Simulation summary

Experiment gives GaP (F-43m) a linear thermal expansion coefficient of 5.3 10⁻⁶/K (zincblende, single crystal, 300 K, n-type, 1-8e16 cm-3), a Grüneisen parameter of 0.76 (high-temperature value, thermal expansion), a heat capacity of 43.64 J/(mol K) and a standard entropy of 53.2 J/(mol K) (298 K). We ran GGA-PBEsol on zinc-blende GaP (F-43m, No. 216) and found that its direction-averaged CLTE at 300 K is 4.903 ×10⁻⁶ K⁻¹, its mode-averaged Grüneisen parameter at T = 300 K is 0.694, its constant-pressure heat capacity (Cp) at 300 K is 43.76 J/(mol K) and its S(298.15 K) is 52.38 J/(mol K).
Measurements on LaTe (Fm-3m) find a linear thermal expansion coefficient of 18 10⁻⁶/K (293 to 573 K, X-ray). We ran GGA-PBEsol on rock-salt LaTe (Fm-3m) and found that its direction-averaged CLTE at 300 K is 10.97 ×10⁻⁶ K⁻¹, its mode-averaged Grüneisen parameter at T = 300 K is 1.624, its constant-pressure heat capacity (Cp) at 300 K is 50.50 J/(mol K) and its S(298.15 K) is 90.78 J/(mol K).
We ran PET-OMAD-S (machine-learned potential) on CaPd2P2 (Fmmm, No. 69) and found that its direction-averaged CLTE at 300 K is 14.75 ×10⁻⁶ K⁻¹, its mode-averaged Grüneisen parameter at T = 300 K is 2.236, its constant-pressure heat capacity (Cp) at 300 K is 118.10 J/(mol K) and its S(298.15 K) is 156.25 J/(mol K).
When ordered ZnTe0.5Se0.5 (P-4m2, No. 115) is calculated with PET-OMAD-S (machine-learned potential), the direction-averaged CLTE at 300 K is 7.783 ×10⁻⁶ K⁻¹, the mode-averaged Grüneisen parameter at T = 300 K is 0.815, the constant-pressure heat capacity (Cp) at 300 K is 48.04 J/(mol K) and the S(298.15 K) is 77.98 J/(mol K).
When RbO2 (I4/mmm, No. 139) is calculated with GGA-PBEsol (remark: doubtful), the direction-averaged CLTE at 300 K is 54.36 ×10⁻⁶ K⁻¹, the CTE perpendicular to c at 300 K is 65.16 ×10⁻⁶ K⁻¹, the CTE ∥ c at 300 K is 32.76 ×10⁻⁶ K⁻¹, the mode-averaged Grüneisen parameter at T = 300 K is 2.069, the constant-pressure heat capacity (Cp) at 300 K is 75.63 J/(mol K) and the S(298.15 K) is 110.55 J/(mol K).
As measured, NiAl (Pm-3m) has a linear thermal expansion coefficient of 15 10⁻⁶/K, a heat capacity of 45.9 J/(mol K) (300 K) and a standard entropy of 12.93 cal/(mol K) (CsCl type, 298 K). We ran GGA-PBEsol on B2 NiAl (Pm-3m) and found that its direction-averaged CLTE at 300 K is 11.81 ×10⁻⁶ K⁻¹, its mode-averaged Grüneisen parameter at T = 300 K is 1.928, its constant-pressure heat capacity (Cp) at 300 K is 45.92 J/(mol K) and its S(298.15 K) is 51.50 J/(mol K).
Experiment gives MgCO3 (R-3c) a linear thermal expansion coefficient of 11 10⁻⁶/K (calcite), a Grüneisen parameter of 1.4 (magnesite, macroscopic thermodynamic value), a heat capacity of 75.52 J/(mol K) (298 K) and a standard entropy of 65.7 J/(mol K) (magnesite, 298.15 K). When magnesite (MgCO3) (R-3c, No. 167) is calculated with PET-OMAD-S (machine-learned potential), the direction-averaged CLTE at 300 K is 9.665 ×10⁻⁶ K⁻¹, the mode-averaged Grüneisen parameter at T = 300 K is 1.151, the constant-pressure heat capacity (Cp) at 300 K is 76.30 J/(mol K) and the S(298.15 K) is 65.25 J/(mol K).
When Mo (Im-3m) is measured, the linear thermal expansion coefficient is 4.8 10⁻⁶/K (298 K, CRC Handbook value), the Grüneisen parameter is 1.58, the heat capacity is 24.1 J/(mol K) and the standard entropy is 6.83 cal/(mol K) (298 K, low-temperature calorimetry). When bcc Mo is calculated with PET-OMAD-S (machine-learned potential), the direction-averaged CLTE at 300 K is 5.473 ×10⁻⁶ K⁻¹, the mode-averaged Grüneisen parameter at T = 300 K is 1.686, the constant-pressure heat capacity (Cp) at 300 K is 23.44 J/(mol K) and the S(298.15 K) is 29.01 J/(mol K).
Experiment gives Ti (P63/mmc) a Grüneisen parameter of 1.18 and a standard entropy of 30.7 J/(mol K) (298.15 K, evaluated compilation). Experiment gives Ti (α (hcp), P63/mmc) a heat capacity of 25.2 J/(mol K) (298 K). Experiment gives Ti (α, hcp, P63/mmc) a linear thermal expansion coefficient of 8.2 10⁻⁶/K (polycrystal, 293 to 573 K). We ran GGA-PBEsol on Ti (Fm-3m) and found that its direction-averaged CLTE at 300 K is 8.010 ×10⁻⁶ K⁻¹, its mode-averaged Grüneisen parameter at T = 300 K is 1.110, its constant-pressure heat capacity (Cp) at 300 K is 25.05 J/(mol K) and its S(298.15 K) is 34.74 J/(mol K).
Measurements on SnSe (Pnma) find a heat capacity of 51.76 J/(mol K) (298.15 K, differential scanning calorimetry) and a standard entropy of 86.2 J/(mol K) (298 K). We ran GGA-PBEsol on rock-salt SnSe and found that its direction-averaged CLTE at 300 K is 19.69 ×10⁻⁶ K⁻¹, its mode-averaged Grüneisen parameter at T = 300 K is 2.158, its constant-pressure heat capacity (Cp) at 300 K is 50.86 J/(mol K) and its S(298.15 K) is 93.48 J/(mol K).
We ran GGA-PBEsol on Sc3SnC (Pm-3m) and found that its direction-averaged CLTE at 300 K is 8.193 ×10⁻⁶ K⁻¹, its mode-averaged Grüneisen parameter at T = 300 K is 1.337, its constant-pressure heat capacity (Cp) at 300 K is 110.25 J/(mol K) and its S(298.15 K) is 128.45 J/(mol K).
When B2 ScRu (Pm-3m) is calculated with GGA-PBEsol, the direction-averaged CLTE at 300 K is 8.962 ×10⁻⁶ K⁻¹, the mode-averaged Grüneisen parameter at T = 300 K is 1.687, the constant-pressure heat capacity (Cp) at 300 K is 48.56 J/(mol K) and the S(298.15 K) is 63.58 J/(mol K).